LaScNi2Al4 (No. 38) / DFT (PBEsol) / volume 17.2 Å³/atom
Zn2GaPN4 (No. 82), nitrogen vacancy / DD-RSH-CAM (remark: further charges may be stable) / transition level above valence band (+3/+1) 0.96 eV / transition level below conduction band (+3/+1) 3.50 eV / transition level above valence band (+1/0) 2.99 eV / transition level below conduction band (+1/0) 1.47 eV / transition level above valence band (0/-1) 3.59 eV / transition level below conduction band (0/-1) 0.87 eV
BaCa2S3 (No. 164) / r²SCAN+rVV10 / energy above hull 46 meV/atom / cohesive energy 5.07 eV/atom / density 3.36 g/cm³
PuHIBr (R3m) / r²SCAN+rVV10 / largest spin moment within a sphere 4.38 μB
Ga2AlPS3 (No. 8) / DFT (PBEsol) / volume 21.1 Å³/atom
RhIrAl2 (No. 123), (103) face / r2SCAN meta-GGA / surface energy 2.25 J/m2
Ca3Mg2Fe(CO3)6 (P-1) / r²SCAN+U / net magnetic moment 0.00 μB/atom
ZnPbF6 (No. 148), +1% strain applied along the [1-100] axis / r2SCAN meta-GGA / volume 13.9 Å³/atom; vs experiment: unstrained ZnPbF6 (R-3): volume 13.86 Å³/atom (diffraction)
TiVSnC (P-3m1) / r²SCAN+rVV10 / net magnetic moment 0.00 μB/atom
a-Ti33Zr67 / r2SCAN meta-GGA (remark: a learned potential made the glass; some cells are partly ordered) / Kubo-Greenwood resistivity at 300 K 154 μΩ cm
antiperovskite Mn3IrN (No. 221), (100) face, Mn2N termination above MnIr / r2SCAN meta-GGA / work function 3.50 eV
film of YbSi2(10-11) on Bi2S3(100) / r²SCAN+rVV10 (remark: this method failed a lab check: work of separation) / work of separation 0.669 J/m²